Ga6Yb (Ga6Pu type, P4/nbm, Z = 2) | experimental | unit cell volume 260 Å³
Sn2SI2 (Pnma, 60 atoms per cell, diffraction) | experimental | unit cell volume 1960 Å³